First-principles data

| crystal | space group | case | method | volume [A^3/atom] | observed |
|---|---|---|---|---|---|
| lanthanum orthotantalate | #61 | -1.2% biaxial strain in the (001) plane | r2SCAN+SOC | 14 | unstrained LaTaO4 (Pbca): volume 13.66 Å³/atom (diffraction) |